Simulation summary

MACE-MPA-0 (machine-learned potential) gives Ta$_5$Cu (space group Cmmm) a volume of 17.2 Å³ per atom.
r2SCAN meta-GGA gives SrInSi (space group P6$_3$/mmc) a states at the Fermi level per eV per atom of its element (Sr 4d) of 0.41, a states at the Fermi level per eV per atom of its element (In 5s) of 0.037, a states at the Fermi level per eV per atom of its element (In 5p) of 0.25 and a states at the Fermi level per eV per atom of its element (Si 3p) of 0.19.
Measurements on CuF2 (P21/c) find a = 3.302, b = 4.56, c = 5.352 Å (295 K, powder X-ray diffraction, on the paper's own axes). DFT (PBEsol) gives monoclinic CuF2 (space group P21/c) a lattice constant b of 4.554 Å, a lattice constant c of 5.302 Å and a cell angle β of 120.01 degrees.
r2SCAN meta-GGA predicts that NbRuGa (space group P6$_3$/mmc) has a mean Bader charge (Nb) of 0.99 e, a mean Bader charge (Ru) of -0.92 e and a mean Bader charge (Ga) of -0.07 e.
r2SCAN meta-GGA predicts that Rh3IrGe4 (space group Pm) has an interband ε2 (0.5 eV) of 16, an interband ε2 (0.75 eV) of 10, an interband ε2 (1 eV) of 9.4, an interband ε2 (1.25 eV) of 9.9, an interband ε2 (1.5 eV) of 11 and an interband ε2 (2 eV) of 18.
r2SCAN+rVV10 predicts that KSr$_2$NpBr$_8$ (space group P2/m) has an energy above hull of 81 meV/atom, a cohesive energy of 3.92 eV/atom, a density of 4.06 g/cm³ and a formation energy with spin-orbit coupling of -2.102 eV/atom.
As measured, PbHfO3 (orthorhombic perovskite, Pbam) has a bulk modulus of 142 GPa. r2SCAN meta-GGA predicts that lead hafnate (PbHfO$_3$) (space group R$\bar{3}$) has a bulk modulus of 36 GPa.
r2SCAN meta-GGA gives Rb$_3$(SeO$_4$)$_2$ (space group C2) an effective density of valence states at 300 K of 5.7e+20 per cm³, a distance to the next valence band of its spin of 0.01 eV and a distance to the valence top of the other spin of 0.09 eV.
r2SCAN + spin-orbit coupling predicts that TaO2 (space group I41/a) (remark: The undoped crystal's own electrons and holes change the coefficient by 10 μV/K or more up to 10¹⁹ per cm³ at 600 K and up to 10²⁰ at 900 K, and the second set's often at heavier doping and lower temperature too. Those values, of which some even have their sign reversed, hang on the gap, and on giving electrons and holes the same relaxation time. r2SCAN usually makes a gap too narrow. HSE06 gives these bands a gap of 1.32 eV; The holes are so heavy that they may hop rather than move in bands, which the calculation assumes) has a undoped conductivity over relaxation time (a, 600 K) of 0.017 ×10¹⁸ per Ω m s, a undoped conductivity over relaxation time (a, 900 K) of 0.25 ×10¹⁸ per Ω m s, a undoped conductivity over relaxation time (c, 600 K) of 0.026 ×10¹⁸ per Ω m s and a undoped conductivity over relaxation time (c, 900 K) of 0.35 ×10¹⁸ per Ω m s.
r2SCAN meta-GGA gives Zn$_2$GeSiP$_4$ (space group I$\bar{4}$) a largest shear thickness coupling k2 of 0.0 %, a largest clamped film e31f of 0.09 C/m² and a largest harvesting figure of 0.1 GPa.
r2SCAN+rVV10 predicts that Pb$_4$SeCl$_6$ (space group Cm) has an energy above hull of 28 meV/atom, a cohesive energy of 3.38 eV/atom, a density of 6.34 g/cm³ and a formation energy with spin-orbit coupling of -1.188 eV/atom.
r2SCAN meta-GGA gives TaNb$_3$V (space group C2/m) a nearest neighbours (Nb–V) of 2.75 Å and a nearest neighbours (Ta–Nb) of 2.79 Å.
r2SCAN+U gives BaV$_3$O$_8$ (space group P2$_1$/m) (temperature: 300 K) a lattice thermal conductivity (c) of 0.89 W/(m K).
r2SCAN meta-GGA gives Ce$_6$CdSi$_2$S$_{14}$ (space group P3) an electron effective mass of 28.00 electron masses.
r2SCAN+U predicts that Zn2FeScO5 (space group Pnma) has a largest atomic moment of 3.82 μB, a magnetisation of 0.00 T and a lead of parallel spins over the best other order of -131 meV per magnetic atom.
r2SCAN+U predicts that monazite cerium(III) phosphate has a mean Bader basin volume (Ce) of 17.0 Å³, a mean Bader basin volume (P) of 2.7 Å³ and a mean Bader basin volume (O) of 14.0 Å³.
PET-OMAD-S (machine-learned potential) gives InAl2SbAs2 (space group Immm) a lowest optical phonon at the zone centre (negative if imaginary) of -83.02 cm⁻¹.
r2SCAN meta-GGA predicts that rhombohedral K4N8U3Zn (space group #166) has a mean Bader charge (K) of 0.78 e, a mean Bader charge (Zn) of 1.13 e, a mean Bader charge (U) of 2.49 e and a mean Bader charge (N) of -1.47 e.
r2SCAN meta-GGA predicts that CaSc4O6 (space group Cmcm) has a mean Bader charge (Ca) of 1.56 e, a mean Bader charge (Sc) of 1.84 e and a mean Bader charge (O) of -1.49 e.
HSE06 hybrid DFT predicts that TaOBr$_2$Cl (space group C2/m) has a calculated least direct gap of 3.47 eV, a calculated band gap with spin-orbit coupling of 3.32 eV and a calculated least direct gap with spin-orbit coupling of 3.32 eV.
r2SCAN meta-GGA predicts that MoRh6Pt (space group P4/mmm) has an elastic constant (C11) of 430 GPa, an elastic constant (C12) of 217 GPa, an elastic constant (C13) of 202 GPa, an elastic constant (C33) of 440 GPa, an elastic constant (C44) of 169 GPa and an elastic constant (C66) of 201 GPa.
r2SCAN meta-GGA gives the 119Sn Mössbauer spectrum of MgSnSi4O10 (space group P4/ncc) an isomer shift against CaSnO3 or SnO2 (Sn) of 3.67 mm/s, a quadrupole splitting (Sn) of -0.38 mm/s, a field gradient Vzz (Sn) of 4.61 ×10²¹ V/m² and a field gradient's asymmetry (Sn) of 0.00.
r2SCAN meta-GGA gives LiGeF$_5$ (space group C2/c) a nearest neighbours (Ge–F) of 1.77 Å and a nearest neighbours (Li–F) of 1.86 Å.
r2SCAN+rVV10 gives neutral sulfur on the germanium site in CuCrGeS$_4$ (space group C2/m) (supercell size: 28 atoms, reference: pure elements) a formation energy of 2.43 eV.